DFT results

compound	space group	case	functional	remark	result	measured
rhombohedral CsNO₃ (caesium nitrate)	R3m, #160	-	HSE06+BSE	-	lowest direct exciton binding energy 4.496 eV	-
trigonal Ca₃S₂Se	P3̄m1, #164	-	DFT (r2SCAN)	-	lowest ω_opt(Γ) (< 0 if imaginary) 111.9 1/cm; directionally averaged lattice thermal conductivity κ_L at room temperature 10.62 W/(m K); in-plane (⊥ c) lattice thermal conductivity at room temperature 11.20 W/(m K); c-axis lattice thermal conductivity at room temperature 9.441 W/(m K); average lattice thermal conductivity of the isotopically pure crystal at room temperature 11.25 W/(m K)	-
hexagonal Hf₆MnP₂	P6̄2m, #189	-	DFT (r2SCAN)	-	maximum spin moment within an atomic sphere 2.36 μB	-
Cu2MnIn	Fm-3m	-	DFT (r2SCAN)	-	density 8.38 g/cc; decomposition energy ΔE_d (compound minus competing phases) 25 meV/atom; cohesive energy (E_coh) 3.41 eV/atom; total density of states (TDOS) at E_F 0.34 per eV per atom	density = 8.24 g/cm³ (Heusler)
Na2La2V2SiO10	I4/mmm	-	DFT (r2SCAN)	-	volume per atom 11.5 Å³ per atom	-
cubic PtO₂ (platinic oxide)	Pa3̄, #205	-	DFT (r2SCAN)	-	modulus of elasticity in shear 148 GPa; Young's modulus 378 GPa; Poisson's ratio (μ) 0.28; density 12.7 g/cc; hydrostatic bulk modulus 289 GPa; A^U 0.36	bulk modulus = 314 GPa; PtO2 (phase not stated): density = 10200 kg/m³ (298 K)
tetragonal Ba₃Mn₂S₇	I4/mmm, #139	for T = 300 K	DFT (r2SCAN)	metallic, and in good metals electrons carry most of the heat; the lattice part leaves out scattering by electrons, so may be too high	single-grain lattice thermal conductivity κ_l (a axis, 100 nm grain) 1.1 W/(m K); lattice contribution to the thermal conductivity along b within one grain of size 100 nm 1.1 W/(m K); c-axis κ_ph within one 100 nm crystallite 0.48 W/(m K)	-
orthorhombic C₂H₅N₃O₄S₂	P2₁2₁2₁, #19	-	r2SCAN+rVV10	-	average atomic basin volume of carbon from Bader analysis 8.1 Å³; average atomic basin volume of hydrogen from Bader analysis 2.7 Å³; average atomic basin volume of oxygen from Bader analysis 16.6 Å³; average atomic basin volume of nitrogen from Bader analysis 14.3 Å³; average atomic basin volume of sulfur from Bader analysis 14.1 Å³	-
tetragonal WPd₃Cu₂ (1 1 0)	P4/mmm, #123	3.9-Å-thick slab	GAM	-	computed band-gap energy 0.00 eV	-
cubic scandium arsenide (100) covered by tantalum nitride (112̄0) (P6̄2m)	-	-	r2SCAN+rVV10	-	shortest distance across the interface 1.93 Å	-
monoclinic Hf₂ZrNi₄As₄	Pm, #6	for T = 300 K	DFT (r2SCAN)	metallic, and in good metals electrons carry most of the heat; the lattice part leaves out scattering by electrons, so may be too high	phononic part of the thermal conductivity 4.2 W/(m K); isotopically pure κ_ph 4.3 W/(m K); lattice thermal conductivity at a crystallite size of 100 nm 2.8 W/(m K); thermal diffusivity of the lattice 1.7 mm²/s; constant-volume volumetric heat capacity ρc_v 2.44 MJ/(m³ K); heat-capacity-weighted anharmonic phonon linewidth as a percentage of frequency 1.2	-
orthorhombic RuIrO₄	Pmn2₁, #31	-	DFT-LDA	-	volume per atom 10.2 Å³ per atom	-
orthorhombic C₅H₇N₃	P2₁2₁2₁, #19	-	r2SCAN+rVV10	-	bulk/shear modulus ratio 2.07; longitudinal speed of sound 4.46 km s⁻¹; sound velocity v_T (shear mode) 2.41 km s⁻¹; v_m 2.69 km s⁻¹; Debye temperature 398 K; minimum lattice contribution to the thermal conductivity 1.3 W/(m K)	-
KBS2O8	P4/ncc	-	hybrid DFT (HSE06)	-	electronic part of the relative permittivity (ε_el) 2.33; optical refractive index 1.53; birefringence 0.025; below-gap reflectance 0.043; α_el 11.0 Å³ per formula unit	-
V3TiC4	Cmmm	-	hybrid DFT (HSE06)	-	formation enthalpy -0.69 eV/atom	-
tetragonal magnesium hydride (100)/cubic germanium telluride (100) heterostructure	-	-	r2SCAN+rVV10 with HSE06 band edges	-	valence band offset E_v(film) − E_v(substrate) -3.37 eV; conduction band offset E_c(film) − E_c(substrate) 1.23 eV	-
tetragonal ordered ZnTe₀.₈Se₀.₂	I4̄, #82	-	r2SCAN+rVV10	-	weighted surface energy of the Wulff shape 0.46 J/m^2; proportion of the equilibrium particle surface occupied by the dominant facet type 67 %; particle flatness (Wulff model) 1; Wulff shape elongation 1; sphericity of the Wulff shape 0.90; formation energy of a 5-nanometer particle -0.482 eV/atom	-
monoclinic NbRu₃O₈	C2/m, #12	under an applied pressure of 20 GPa	BEEF-vdW	-	volume per atom 10.3 Å³ per atom	-
trigonal CsZnBiF₆	P312, #149	-1.5% (101̄0) biaxial strain, out-of-plane dimension fixed	GW (G₀W₀@HSE06)	-	computed band-gap energy 7.86 eV	-
monoclinic ordered CsK₁.₅Na₀.₅H₂F	C2, #5	-	DFT (r2SCAN)	-	lowest ω_opt(Γ) (< 0 if imaginary) -42.73 1/cm; mean electronic dielectric constant ε_∞ 2.476; static refractive index n(0) averaged over directions 1.573	-
Ba2PaWO6	Fm-3m	-	DFT (r2SCAN)	-	asymptotic Curie temperature -364 K	-
orthorhombic Mg₆PtCu₅	Cmmm, #65	-	DFT (r2SCAN)	metallic, and in good metals electrons carry most of the heat	bulk/shear modulus ratio 2.16; longitudinal speed of sound 4.78 km s⁻¹; sound velocity v_T (shear mode) 2.56 km s⁻¹; v_m 2.86 km s⁻¹; Debye temperature 343 K; minimum lattice contribution to the thermal conductivity 0.90 W/(m K)	-
YIr3Cu2	P6/mmm	-	DFT (r2SCAN)	-	principal component of the electric field gradient at the yttrium site 1.60 ×10²¹ V/m²; asymmetry parameter η of the Y EFG tensor 0.00; principal component of the electric field gradient at the copper site -4.66 ×10²¹ V/m²; asymmetry parameter η of the Cu EFG tensor 0.00; Cu quadrupolar coupling magnitude 24.8 MHz; highest pure quadrupole resonance frequency of copper 12.4 MHz	-
Sr5OSe4	I4	-	r2SCAN+rVV10	-	Sr RMS displacement per axis at 298 K 0.106 Å; O RMS displacement per axis at 298 K 0.132 Å; Se RMS displacement per axis at 298 K 0.096 Å	-